First-principles data

According to r²SCAN+rVV10, a cubic TmAu(110)/orthorhombic ScGe(001) junction, coincidence cell 2 has an ideal work of separation of 2.30 J m-2, a shortest nearest-neighbour distance across the interface of 2.73 angstrom and an interfacial contact potential of -0.0820 eV.
According to HSE06+D3, a nanosheet of HfZr₂S₃Se₃ (R3, #146) (N = 3 layers) has a calculated lowest direct bandgap of 2.075 eV and a hole conductivity effective mass (directional harmonic mean) of 0.229 m0.
At the r²SCAN with HSE06's shift level, a-Sb₃₀Te₇₀ (remark: a learned potential made the glass) shows an index of refraction (n) for 1550 nm light of 5.131.
At the r²SCAN+U level, MnH₂Se₂O₈ (P2₁/c, #14) shows a G of 17.3 GPa, an E of 42.8 GPa, a Poisson's ratio ν of 0.23, a D_calc of 3.39 g cm⁻³, a K of 25.1 GPa and a universal anisotropic index of 0.57.
At the MACE-MPA-0 (machine-learned potential) level, YTaAl (P4/nmm) shows a min. optical phonon freq. at Γ (imag. as negative) of 72.63 cm-1.
At the r2SCAN level, intermetallic Y₃ScCu₂ (Pmc2₁, #26) shows a V_zz(Sc) of 1.41 ×10²¹ V/m², an EFG asymmetry parameter η at the Sc site of 0.19, an unsigned quadrupole coupling constant (QCC) of Sc of 7.51 MHz and a highest pure quadrupole resonance frequency of scandium of 1.60 MHz.
At the DD-r²SCANH level, ScAt₃ (Cmcm, #63) shows a calculated lowest direct bandgap of 2.471 eV.
According to r2SCAN, the (001) surface of Zr6C3N2 (C2/m) (ending in half a plane of N over 3 Zr) has a perpendicular relaxation of the outermost nitrogen atoms away from the slab's central plane of -0.30 angstrom.
At the r2SCAN level, nickel trialuminide (P6₃/mmc, #194) (with the lattice vectors of IrAl₃) shows a near-Fermi-level density of states (DOS, window half-width ≈ 0.2 eV) of 0.501 states/eV per atom.
At the r²SCAN with HSE06 band edges level, a F substitutional on O (FO) in Ba₂SrO₃ (barium strontium oxide) (Immm, #71) (Wyckoff site 4j, x = 0.5, y = 0, z = 0.15, optimal growth conditions for forming the defect) (remark: further charges may be stable) shows a midgap formation energy of -1.21 eV.
According to r2SCAN, NaYbGeO4 (Pnma) has an absolute value of the spin moment μ_S at the Yb site (SOC included) of 0.87 μB and a net spin magnetisation including spin-orbit coupling of 0.92 μB per formula unit.
At the r2SCAN level, Pt2CuZn (I4/mmm) shows a D(E_F) with spin-orbit interaction of 0.35 per eV per atom and a cohesive energy with SOC of 4.31 eV per atom.
According to r2SCAN, the Mössbauer hyperfine parameters of 151Eu in Ca₂EuRuO₆ (calcium europium ruthenium oxide) (Pc, #7) has a Eu Mössbauer isomer shift with respect to EuF₃ of 0.0 mm/s.
According to HLE16, CsGeTaS₅ (P1̄, #2) (3 GPa) has a calculated bandgap energy of 0.92 eV. As measured, CsGeTaS5 (triclinic) at ambient pressure has a band gap of 1.99 eV.
At the r²SCAN+SOC level, KHgCrF₆ (potassium mercury chromium fluoride) (P3̄1c, #163) shows a μ_orb of Cr (spins ∥ [1 0 0.01]) of -0.026 μB.
At the r2SCAN level, intermetallic Y₅Co₂Zn (I4/mcm, #140) shows a bulk modulus K of 52 GPa.
At the TASK level, RbKCuP (rubidium potassium copper phosphide) (P2₁/m, #11) shows an electron effective mass of 0.48 m0.
According to r2SCAN, ordered Hf₀.₅Zr₀.₅Co (Fm3̄m, #225) has a net magnetic moment μ of 0.48 Bohr magnetons per atom.
At the r²SCAN+rVV10 level, a cubic TmIn₃(110)/monoclinic HfO₂(111̄) junction, coincidence cell 2 (remark: this method failed a lab check: work of separation) shows an ideal work of separation of 1.38 J m-2.
According to r²SCAN+rVV10, C₁₆H₂₀MnN₁₀O₄S₂ (P1̄, #2) has a saturation magnetic polarisation J_s of 0.11 T.
According to r²SCAN+SOC, conduction electrons in LuBi₂O₄I (P4/mmm, #123) has an absolute Seebeck coefficient S(T = 600 K) at doping level N = 1e+18 cm⁻³ of -422 uV/K, an absolute Seebeck coefficient S(T = 600 K) at doping level N = 1e+19 cm⁻³ of -230 uV/K and an absolute Seebeck coefficient S(T = 600 K) at doping level N = 1e+20 cm⁻³ of -79 uV/K.
At the r²SCAN+U level, Na₂Mn(PO₄)F (P2₁/c, #14) shows a separation of the two highest valence bands in the VBM spin channel of 0.00 eV.
According to r²SCAN+rVV10, Y₃AgS (yttrium silver sulfide) (Pnma, #62) has an Y-4d N(E_F) per eV per Y atom of 0.77, an Ag-4d N(E_F) per eV per Ag atom of 0.048 and a S-3p N(E_F) per eV per S atom of 0.047.
According to r²SCAN+U, Li₃CoCr₃O₈ (lithium cobalt chromium oxide) (R3̄m, #166) has a minimum Co–O interatomic distance of 1.89 angstrom, a minimum Cr–O interatomic distance of 1.99 angstrom and a minimum Li–O interatomic distance of 2.11 angstrom.
At the r2SCAN level, BaSr₃Nb₄O₁₂ (barium strontium niobium oxide) (P4/mmm, #123) shows a G of 90.2 GPa, an E of 232 GPa, a Poisson's ratio ν of 0.29, a D_calc of 6.01 g cm⁻³, a K of 182 GPa and a universal anisotropic index of 0.35.
According to r2SCAN, alpha-quartz silicon dioxide (P3₂21, #154) (shear strain of +2.25% between the [11̄00] and [0001] directions) (remark: without LO-TO splitting) has a highest Γ-point phonon frequency of 1169 cm-1. When unstrained SiO2 (P3221) is measured, the highest zone-centre phonon is 1157 cm⁻¹ (1.5 K, infrared reflectivity fit).
According to r2SCAN, intermetallic La₂YGa (Cmcm, #63) has an elastic constant C11 of 59.7 GPa, an elastic constant C12 of 26.1 GPa, an elastic constant C13 of 24.8 GPa, an elastic constant C22 of 38.1 GPa, an elastic constant C23 of 23.1 GPa and an elastic constant C33 of 59.0 GPa.
At the PBEsol level, ZnInAlSeTe₃ (P1, #1) shows a v_t (polycrystal) of 1.862 km/s and a Debye temperature derived from elastic moduli of 199.1 K.
According to r2SCAN, intermetallic MgMoRuIr (F4̄3m, #216) (with the lattice vectors of MgTaRuIr) (remark: without LO-TO splitting) has a highest Γ-point phonon frequency of 324 cm-1.
According to r2SCAN, In₃C₂ (indium carbide) (P1̄, #2) has a cell volume per atom of 20.6 Å3/atom.
According to r²SCAN with independent particles and HSE06's gap, at long wavelengths, Be2Si5H10 (P-1) has a long-wavelength birefringence in the independent-particle approximation of 0.374 and a zero-frequency IPA refractive index n(0) of 1.89.
According to r2SCAN, the P 2p core level of Ti2SbP (P63/mmc) (reference: CoP, in space group 62) has a binding energy with respect to E_F of 128.08 eV, a core-level shift (CLS) of -1.42 eV, a core-level binding energy shift due to initial-state effects of -1.68 eV and a screening correction to the initial-state core-level shift of 0.26 eV.